PBEsol predicts that zircon-type ScPO4 in I41/amd has a G_Hill of 84.96 GPa, a VRH-averaged elastic modulus E of 217.9 GPa, a second-order elastic constant C11 of 291.5 GPa, a second-order elastic constant C12 of 44.29 GPa, a second-order elastic constant C13 of 120.2 GPa and a second-order elastic constant C33 of 403.1 GPa.
LDA gives rock-salt PbSe in Fm-3m a G_Hill of 31.68 GPa, a VRH-averaged elastic modulus E of 80.83 GPa, a second-order elastic constant C11 of 152.0 GPa, a second-order elastic constant C12 of 14.18 GPa, a second-order elastic constant C44 of 17.69 GPa and a Hill-averaged Poisson ratio of 0.276. When it is measured, the shear modulus is 26.2 GPa (isotropic average of measured elastic constants), the Young's modulus is 66.9 GPa (clausthalite), the C11 is 123.7 GPa (300 K), the C12 is 19.3 GPa (300 K), the C44 is 16.42 GPa (rock salt, 195.8 K) and the Poisson's ratio is 0.28.
PBEsol gives zinc-blende InP in F-43m (+2% biaxial strain in the (110) plane) a G_Hill of 31.74 GPa, a VRH-averaged elastic modulus E of 80.63 GPa, a strain energy of 8.030 meV per atom, an average in-plane stress (σ_xx + σ_yy)/2 (tensile > 0) of 2.491 GPa and a Hill-averaged Poisson ratio of 0.270. Experiment gives unstrained InP (F-43m) a shear modulus of 34.3 GPa (isotropic average of measured elastic constants) and a Poisson's ratio of 0.292 (isotropic average of measured elastic constants). Experiment gives unstrained InP (zincblende, F-43m) a Young's modulus of 93.8 GPa (isotropic polycrystal average).
vdW-DF-C09 gives CaSiF6 in Fm-3m a G_Hill of 27.64 GPa, a VRH-averaged elastic modulus E of 73.21 GPa, a second-order elastic constant C11 of 187.6 GPa, a second-order elastic constant C12 of 10.42 GPa and a second-order elastic constant C44 of 9.19 GPa.
SevenNet-0 (machine-learned potential) gives HfZrTi2N4 in P4mm a G_Hill of 118.1 GPa, a VRH-averaged elastic modulus E of 313.2 GPa, a second-order elastic constant C11 of 464.9 GPa, a second-order elastic constant C12 of 284.0 GPa, a second-order elastic constant C13 of 195.6 GPa and a second-order elastic constant C33 of 436.8 GPa.
PET-OMAD-S (machine-learned potential) gives CaMg2C3N6 in C2/m a G_Hill of 28.51 GPa, a VRH-averaged elastic modulus E of 77.24 GPa, a highest Γ-point phonon frequency of the simulation cell of 2094 1/cm, an E_mix (ref. CaCN2 and MgCN2, both R-3m) of 9.085 meV per atom, a Hill-averaged Poisson ratio of 0.354 and a longitudinal sound speed in the polycrystalline material of 7.207 km/s.
PBEsol gives KBrO3 in R3m a G_Hill of 14.54 GPa, a VRH-averaged elastic modulus E of 35.46 GPa, a second-order elastic constant C11 of 48.42 GPa, a second-order elastic constant C12 of 14.18 GPa and a second-order elastic constant C13 of 13.31 GPa.
PET-OMat-S (machine-learned potential) predicts that InVCGe in R3m has a G_Hill of 8.99 GPa, a VRH-averaged elastic modulus E of 25.87 GPa, a second-order elastic constant C11 of 76.46 GPa, a second-order elastic constant C12 of 62.26 GPa, a second-order elastic constant C13 of 64.47 GPa and a second-order elastic constant C33 of 116.8 GPa.
PBEsol gives NaCl-type BaS a G_Hill of 26.01 GPa, a VRH-averaged elastic modulus E of 65.79 GPa, a second-order elastic constant C11 of 104.6 GPa, a second-order elastic constant C12 of 17.64 GPa and a second-order elastic constant C44 of 18.19 GPa.
PBEsol gives zinc-blende CuBr (at 1 GPa) a G_Hill of 12.16 GPa, a VRH-averaged elastic modulus E of 34.17 GPa, a second-order elastic constant C11 of 68.96 GPa, a second-order elastic constant C12 of 55.80 GPa and a second-order elastic constant C44 of 18.31 GPa. When CuBr (F-43m) at ambient pressure is measured, the C11 is 43.5 GPa, the C12 is 34.9 GPa and the C44 is 14.7 GPa.
PBE gives rock-salt SrTe in Fm-3m a G_Hill of 20.31 GPa, a VRH-averaged elastic modulus E of 50.40 GPa, a second-order elastic constant C11 of 75.15 GPa, a second-order elastic constant C12 of 10.98 GPa, a second-order elastic constant C44 of 14.83 GPa and a highest Γ-point phonon frequency of the simulation cell of 118.4 1/cm.
PET-MAD-S 1.6 (machine-learned potential) gives TiSiC2 in P-4m2 a G_Hill of 81.91 GPa, a VRH-averaged elastic modulus E of 214.8 GPa, a second-order elastic constant C11 of 359.5 GPa, a second-order elastic constant C12 of 71.16 GPa, a second-order elastic constant C13 of 142.1 GPa and a second-order elastic constant C33 of 276.3 GPa.
PBEsol gives Lu2ZnS4 in Fd-3m (on the lattice of Lu2CdS4) a G_Hill of 32.19 GPa, a VRH-averaged elastic modulus E of 80.64 GPa, a second-order elastic constant C11 of 91.28 GPa, a second-order elastic constant C12 of 35.90 GPa and a second-order elastic constant C44 of 35.59 GPa.
PET-OMAD-S (machine-learned potential) gives ordered Sn0.125Si0.875 in P-43m a G_Hill of 41.33 GPa, a VRH-averaged elastic modulus E of 105.7 GPa, a highest Γ-point phonon frequency of the simulation cell of 476.2 1/cm, a ΔE_mix vs. Fd-3m Sn and Fd-3m Si of 69.53 meV per atom, a Hill-averaged Poisson ratio of 0.279 and an empirical-model Hv of 6.240 GPa.
PBEsol predicts that halite (NaCl) has a G_Hill of 15.21 GPa, a VRH-averaged elastic modulus E of 38.15 GPa, a second-order elastic constant C11 of 54.87 GPa, a second-order elastic constant C12 of 11.31 GPa, a second-order elastic constant C44 of 11.93 GPa and a Hill-averaged Poisson ratio of 0.254. Experiment gives NaCl (Fm-3m) a shear modulus of 14.4 GPa (halite, 298 K, Voigt-Reuss-Hill average), a Young's modulus of 40 GPa (polycrystal, hot forged), a C11 of 48.7 GPa (single crystal, 298 K, adiabatic), a C12 of 12.88 GPa (NaCl type, single crystal, 300 K), a C44 of 12.6 GPa (single crystal, 298 K, adiabatic) and a Poisson's ratio of 0.252 (rock salt, 297 K, Hill average from single-crystal constants, resonance).
PET-OMAD-S (machine-learned potential) gives CdCl2 in Pnnm a G_Hill of 14.10 GPa, a VRH-averaged elastic modulus E of 37.29 GPa, a Hill-averaged Poisson ratio of 0.323, a longitudinal sound speed in the polycrystalline material of 3.600 km/s, a speed of sound (shear waves, polycrystal) of 1.842 km/s and a Debye temperature Θ_D from the average sound velocity of 211.7 K.
rigid-ion Morse (force field) gives α-cristobalite SiO2 in P41212 a G_Hill of 39.02 GPa, a VRH-averaged elastic modulus E of 66.79 GPa, a second-order elastic constant C11 of 61.54 GPa, a second-order elastic constant C12 of 8.67 GPa, a second-order elastic constant C13 of -4.76 GPa and a second-order elastic constant C33 of 40.92 GPa. In experiments on it, the shear modulus is 39.1 GPa (α-cristobalite, 298 K, Voigt-Reuss-Hill average), the Young's modulus is 65 GPa (low cristobalite, 296 K), the C11 is 59.4 GPa (single crystal, Brillouin scattering), the C12 is 3.8 GPa (Brillouin scattering), the C13 is -4.4 GPa (Brillouin scattering) and the C33 is 42.4 GPa (Brillouin scattering).
PET-MAD-S 1.6+D3(BJ) (machine-learned potential) predicts that ordered MoSe1.5Te0.5 in Imm2 has a G_Hill of 32.89 GPa, a VRH-averaged elastic modulus E of 77.92 GPa and a Hill-averaged Poisson ratio of 0.184.
EAM (force field) predicts that fcc Al has a G_Hill of 25.65 GPa, a VRH-averaged elastic modulus E of 69.06 GPa, a second-order elastic constant C11 of 104.6 GPa, a second-order elastic constant C12 of 59.97 GPa, a second-order elastic constant C44 of 28.15 GPa and a Hill-averaged Poisson ratio of 0.346. Experimentally, Al (Fm-3m) has a shear modulus of 25 GPa (fcc, 298 K), a Young's modulus of 70.3 GPa (isotropic), a C11 of 106.9 GPa (fcc, single crystal), a C12 of 61 GPa (fcc, single crystal), a C44 of 28.3 GPa (fcc, single crystal) and a Poisson's ratio of 0.33 (fcc).
PET-MAD-S 1.6 (machine-learned potential) predicts that NbMo2 in I4/mmm has a G_Hill of 77.82 GPa, a VRH-averaged elastic modulus E of 202.1 GPa, a second-order elastic constant C11 of 304.5 GPa, a second-order elastic constant C12 of 98.97 GPa, a second-order elastic constant C13 of 100.7 GPa and a second-order elastic constant C33 of 293.4 GPa.
PBEsol gives defect chalcopyrite CdGa2Te4 a G_Hill of 17.48 GPa, a VRH-averaged elastic modulus E of 44.06 GPa, a second-order elastic constant C11 of 44.73 GPa, a second-order elastic constant C12 of 19.06 GPa and a second-order elastic constant C13 of 25.54 GPa.
PET-OMAD-S (machine-learned potential) predicts that ordered ZnS0.5Te0.5 in R3m has a G_Hill of 25.29 GPa, a VRH-averaged elastic modulus E of 66.26 GPa, a second-order elastic constant C11 of 100.1 GPa, a second-order elastic constant C12 of 38.35 GPa, a second-order elastic constant C13 of 34.51 GPa and a second-order elastic constant C33 of 107.8 GPa.
PBE predicts that MgZnO2 in P4/mmm has a G_Hill of 87.73 GPa, a VRH-averaged elastic modulus E of 222.3 GPa, a highest Γ-point phonon frequency of the simulation cell of 481.1 1/cm, a Hill-averaged Poisson ratio of 0.267, a longitudinal sound speed in the polycrystalline material of 7.356 km/s and a speed of sound (shear waves, polycrystal) of 4.147 km/s.
PBEsol gives w-InN (+2.4% uniaxial strain along [11-20]) a G_Hill of 54.31 GPa, a VRH-averaged elastic modulus E of 143.1 GPa, a strain energy of 3.892 meV per atom, a tension-positive uniaxial stress of 3.537 GPa, a Hill-averaged Poisson ratio of 0.317 and a longitudinal sound speed in the polycrystalline material of 5.424 km/s.